Reported measurements

- ZrN (NaCl type, Fm-3m, Z = 4): volume of the unit cell (lab-measured) 95.26 Å³, or 11.91 Å³ per atom
- NaUO4 (R-3m, hexagonal axes, Z = 3, diffraction): volume of the unit cell (lab-measured) 239.1 Å³, or 13.28 Å³ per atom
- BaAl2B2O7 (R32, hexagonal axes, Z = 3, single crystal): volume of the unit cell (lab-measured) 528.2 Å³, or 14.67 Å³ per atom
- BaCu2GeS4 (P31, 24 atoms per cell, diffraction): volume of the unit cell (lab-measured) 519.6 Å³, or 21.65 Å³ per atom
- LuCu4Au (F-43m, 24 atoms per cell, powder XRD): volume of the unit cell (lab-measured) 348.5 Å³, or 14.52 Å³ per atom
- CuReO4 (I41cd, Z = 16, single crystal, single-crystal X-ray diffraction): volume of the unit cell (lab-measured) 1458 Å³, or 15.19 Å³ per atom
- Fe2As2H2PbO10 (C2/m, 34 atoms per cell, diffraction): volume of the unit cell (lab-measured) 391.1 Å³, or 11.50 Å³ per atom
- Sr3P2O8 (R-3m, hexagonal axes, Z = 3, diffraction): volume of the unit cell (lab-measured) 494.7 Å³, or 12.69 Å³ per atom
- C9H10ClF2NPd (P-1, Z = 2, 110 K, diffraction): volume of the unit cell (lab-measured) 502.2 Å³, or 10.46 Å³ per atom
- KU2Se6 (Immm, 18 atoms per cell, 153 K, diffraction): volume of the unit cell (lab-measured) 489.1 Å³, or 27.17 Å³ per atom
- Sc2Si4Ru3 (C2/c, Z = 8, 293 K, diffraction): volume of the unit cell (lab-measured) 1062 Å³, or 14.74 Å³ per atom
- ZrTl2PbS4 (C2/c, 32 atoms per cell, 296 K, diffraction): volume of the unit cell (lab-measured) 809.9 Å³, or 25.31 Å³ per atom